Calculated properties

- cubic Si$_3$Cl$_8$ (F-43c, #219): r2SCAN+rVV10 elastic stiffness C11 17.6 GPa, elastic stiffness C12 4.4 GPa, elastic stiffness C44 5.2 GPa
- LaF3 (Pmmn): r2SCAN elastic stiffness C44 61.8 GPa, elastic stiffness C55 22.5 GPa, elastic stiffness C66 66.8 GPa
- hexagonal CaCo$_3$Rh$_3$As$_4$ (P-6m2, #187): r2SCAN elastic stiffness C11 266 GPa, elastic stiffness C12 101 GPa, elastic stiffness C13 112 GPa, elastic stiffness C33 248 GPa, elastic stiffness C44 71.4 GPa
- rhombohedral Y$_4$MgPdZn$_2$ (R-3m, #166): r2SCAN elastic stiffness C11 104 GPa, elastic stiffness C12 51.0 GPa, elastic stiffness C13 36.4 GPa, elastic stiffness C33 121 GPa, elastic stiffness C44 29.1 GPa, elastic stiffness C14 -6.5 GPa
- Y4CoCr3O12 (P-1): r2SCAN+U elastic stiffness C24 2.4 GPa, elastic stiffness C25 -1.6 GPa, elastic stiffness C26 3.5 GPa, elastic stiffness C34 -0.1 GPa, elastic stiffness C35 2.5 GPa, elastic stiffness C36 -0.3 GPa
- tetragonal MnPtZn$_2$ (I4/mmm, #139): r2SCAN elastic stiffness C11 200 GPa, elastic stiffness C12 128 GPa, elastic stiffness C13 118 GPa, elastic stiffness C33 182 GPa, elastic stiffness C44 84.1 GPa, elastic stiffness C66 92.6 GPa
- monoclinic Y$_3$Te$_2$Se$_2$ (C2/m, #12): r2SCAN+rVV10 elastic stiffness C46 -2.6 GPa
- monoclinic potassium manganese oxide KMnO₂ (P2₁/m): r2SCAN+U elastic stiffness C46 4.4 GPa
- orthorhombic ZrMo$_3$B$_2$C$_2$ (Amm2, #38): r2SCAN elastic stiffness C44 165 GPa, elastic stiffness C55 150 GPa, elastic stiffness C66 239 GPa
- Mg7In4 (P-6m2): r2SCAN elastic stiffness C11 85.0 GPa, elastic stiffness C12 28.0 GPa, elastic stiffness C13 28.9 GPa, elastic stiffness C33 66.8 GPa, elastic stiffness C44 19.6 GPa
- monoclinic Bi$_2$MgRuO$_6$ (P2$_1$/c, #14): r2SCAN elastic stiffness C44 82.9 GPa, elastic stiffness C55 67.1 GPa, elastic stiffness C66 62.7 GPa, elastic stiffness C15 -19.4 GPa, elastic stiffness C25 -8.5 GPa, elastic stiffness C35 -10.4 GPa
- tetragonal MnRh$_4$In$_3$ (P4/mmm, #123): r2SCAN elastic stiffness C11 290 GPa, elastic stiffness C12 94.7 GPa, elastic stiffness C13 134 GPa, elastic stiffness C33 253 GPa, elastic stiffness C44 97.8 GPa, elastic stiffness C66 57.0 GPa
- monoclinic FeRhO$_4$ (P2$_1$/c, #14): r2SCAN+U elastic stiffness C44 142 GPa, elastic stiffness C55 89.0 GPa, elastic stiffness C66 128 GPa, elastic stiffness C15 43.8 GPa, elastic stiffness C25 -22.1 GPa, elastic stiffness C35 20.3 GPa
- monoclinic Nb$_2$CoGe (P2$_1$/m, #11): r2SCAN elastic stiffness C44 145 GPa, elastic stiffness C55 77.2 GPa, elastic stiffness C66 111 GPa, elastic stiffness C15 -2.7 GPa, elastic stiffness C25 21.6 GPa, elastic stiffness C35 -13.9 GPa
- monoclinic Na$_2$(HPO$_3$F)$_2$·5H$_2$O (C2/c, #15): r2SCAN+rVV10 elastic stiffness C46 -2.0 GPa
- orthorhombic YReB$_4$ (Pbam, #55): r2SCAN elastic stiffness C44 197 GPa, elastic stiffness C55 200 GPa, elastic stiffness C66 224 GPa
- YSbS3 (P21/m): r2SCAN+rVV10 elastic stiffness C44 36.4 GPa, elastic stiffness C55 30.4 GPa, elastic stiffness C66 41.4 GPa, elastic stiffness C15 4.4 GPa, elastic stiffness C25 -2.8 GPa, elastic stiffness C35 -4.5 GPa
- monoclinic Cr$_2$ZrSe$_4$ (C2/m, #12): r2SCAN elastic stiffness C44 38.7 GPa, elastic stiffness C55 31.5 GPa, elastic stiffness C66 33.6 GPa, elastic stiffness C15 -3.9 GPa, elastic stiffness C25 6.4 GPa, elastic stiffness C35 5.1 GPa
- tetragonal Ca$_2$Pt$_4$Zn$_3$Ga (P-4m2, #115): r2SCAN elastic stiffness C11 137 GPa, elastic stiffness C12 76.8 GPa, elastic stiffness C13 106 GPa, elastic stiffness C33 163 GPa, elastic stiffness C44 25.7 GPa, elastic stiffness C66 30.6 GPa
- tetragonal GeS (I4/m, #87): r2SCAN+rVV10 elastic stiffness C16 -4.2 GPa
- monoclinic GaH$_2$(BH$_4$) (C2/c, #15): r2SCAN+rVV10 elastic stiffness C11 23.9 GPa, elastic stiffness C12 5.0 GPa, elastic stiffness C13 7.3 GPa, elastic stiffness C22 15.3 GPa, elastic stiffness C23 7.5 GPa, elastic stiffness C33 20.0 GPa
- monoclinic C$_{13}$H$_{13}$N$_3$O$_2$ (P2$_1$, #4): r2SCAN+rVV10 elastic stiffness C46 -1.0 GPa
- hexagonal Sc$_2$C (P6$_3$/mmc, #194): r2SCAN (remark: elastically unstable) elastic stiffness C11 210 GPa, elastic stiffness C12 54.3 GPa, elastic stiffness C13 -0.6 GPa, elastic stiffness C33 156 GPa, elastic stiffness C44 -8.3 GPa
- SrS4O13 (C2/c): r2SCAN elastic stiffness C44 13.1 GPa, elastic stiffness C55 25.4 GPa, elastic stiffness C66 24.3 GPa, elastic stiffness C15 13.1 GPa, elastic stiffness C25 6.4 GPa, elastic stiffness C35 10.9 GPa
- tetragonal TaNbPtAu (P4mm, #99): r2SCAN (remark: elastically unstable) elastic stiffness C11 207 GPa, elastic stiffness C12 290 GPa, elastic stiffness C13 174 GPa, elastic stiffness C33 286 GPa, elastic stiffness C44 93.2 GPa, elastic stiffness C66 79.8 GPa
- PuBi (Fm-3m): r2SCAN+rVV10 elastic stiffness C11 137 GPa, elastic stiffness C12 9.1 GPa, elastic stiffness C44 11.9 GPa
- Sc2SnC (P63/mmc): r2SCAN elastic stiffness C11 201 GPa, elastic stiffness C12 60.3 GPa, elastic stiffness C13 46.0 GPa, elastic stiffness C33 199 GPa, elastic stiffness C44 62.1 GPa
- cubic YbB$_{12}$ (Fm-3m, #225): r2SCAN elastic stiffness C11 425 GPa, elastic stiffness C12 110 GPa, elastic stiffness C44 245 GPa; vs measured: C44 177.4 GPa (by ultrasonic pulse echo, on a single crystal)
- monoclinic Mn$_2$ZrO$_6$ (C2/m, #12): r2SCAN+U elastic stiffness C46 19.8 GPa
- tetragonal ZrFeRh$_4$Zn$_2$ (P4/mmm, #123): r2SCAN elastic stiffness C11 321 GPa, elastic stiffness C12 118 GPa, elastic stiffness C13 157 GPa, elastic stiffness C33 286 GPa, elastic stiffness C44 105 GPa, elastic stiffness C66 69.7 GPa
- orthorhombic TaIr (Pmma, #51): r2SCAN elastic stiffness C11 460 GPa, elastic stiffness C12 203 GPa, elastic stiffness C13 209 GPa, elastic stiffness C22 487 GPa, elastic stiffness C23 183 GPa, elastic stiffness C33 492 GPa
- Sr6Bi2SbP (P21/c): r2SCAN+rVV10 elastic stiffness C11 44.9 GPa, elastic stiffness C12 26.2 GPa, elastic stiffness C13 19.0 GPa, elastic stiffness C22 61.9 GPa, elastic stiffness C23 20.4 GPa, elastic stiffness C33 44.6 GPa